RbNa2GeF8 [P2/m]; DFT (r2SCAN); quadrupole coupling size (Na): 2.13 MHz; highest NQR line (Na): 1.13 MHz; field gradient Vzz (Ge): -0.48 ×10²¹ V/m²; field gradient's asymmetry (Ge): 0.71; quadrupole coupling size (Ge): 2.27 MHz; highest NQR line (Ge): 0.363 MHz
ZnPtF6 [R-3], conduction electrons; HSE06+SOC; Seebeck coefficient at 300 K (doping 1e+18 per cm³): -701 μV/K; Seebeck coefficient at 300 K (doping 1e+19 per cm³): -502 μV/K; Seebeck coefficient at 300 K (doping 1e+20 per cm³): -306 μV/K; Seebeck coefficient at 300 K (doping 1e+21 per cm³): -128 μV/K
Rb4Ge(P2S6)2 [C2/c]; r2SCAN+rVV10; elastic constant (C44): 5.7 GPa; elastic constant (C55): 10.0 GPa; elastic constant (C66): 6.5 GPa; elastic constant (C15): 0.9 GPa; elastic constant (C25): 1.7 GPa; elastic constant (C35): 1.7 GPa
AlGaN2 [P3m1], +2.4% uniaxial strain along [0001], other dimensions held; SCAN; hole mass (harmonic mean over directions): 0.576 m_e; energy relative to the unstrained cell: 7.884 meV/atom; uniaxial stress, positive in tension: 9.857 GPa
Sc6Pt5In [Cmmm]; DFT (r2SCAN); colour CIELAB (L*): 70; colour CIELAB (a*): 7; colour CIELAB (b*): 19; colour CIELAB (C*): 20
4H-SiC [P63mc]; GW (G₀W₀@r2SCAN); calculated band gap: 3.48 eV [lab value: band gap = 3.3 eV (4H, indirect)]
MgGaTe3 [P21/m]; r2SCAN+rVV10; field gradient Vzz (Mg): -0.82 ×10²¹ V/m²; field gradient's asymmetry (Mg): 0.43; quadrupole coupling size (Mg): 3.96 MHz; highest NQR line (Mg): 1.15 MHz; field gradient Vzz (Ga): -3.78 ×10²¹ V/m²; field gradient's asymmetry (Ga): 0.01
NASICON-type SrZr4(PO4)6, at 300 K; DFT (r2SCAN); isochoric heat capacity: 1.85 MJ/(m³ K)
Cr2InGaO8 [Imm2], on the lattice of Mo2InGaO8; DFT-PBEsol; lowest optical phonon at the zone centre (negative if imaginary): -326.3 cm⁻¹
BaPtSi3 [I4mm], -4.5% biaxial strain in the (001) plane; DFT-PBEsol (remark: without LO-TO splitting); highest zone-center phonon frequency: 365 cm⁻¹
Y2CrO6 [I-42m]; DFT (r2SCAN); nearest neighbours (Cr–O): 1.64 Å; nearest neighbours (Y–O): 2.27 Å
Tb4Ir7Ge6 [Im-3m]; DFT (r2SCAN); states at the Fermi level: 0.30 per eV per atom
10H-ZnS; DFT-PBEsol (remark: without LO-TO splitting); highest zone-center phonon frequency: 339 cm⁻¹ [lab value: ZnS (F-43m): highest zone-centre phonon = 277 cm⁻¹ (Raman scattering at room temperature)]
SrMoF5 [C2/c]; r2SCAN+U and HSE06; highest polar longitudinal frequency: 615 cm-1
Mg3Ag2Au4 [C2/c]; DFT (r2SCAN); plasma frequency: 5.56 eV; rms Fermi velocity: 9.08 ×10⁵ m/s; resistivity times mean free path: 15.4 ×10⁻¹⁶ Ω m²; lowest plasma frequency: 4.75 eV; highest plasma frequency: 6.12 eV; resistivity times mean free path along best axis: 13.0 ×10⁻¹⁶ Ω m²
V3MoO6 [R3]; r2SCAN+U (remark: without LO-TO splitting); highest zone-center phonon frequency: 655 cm⁻¹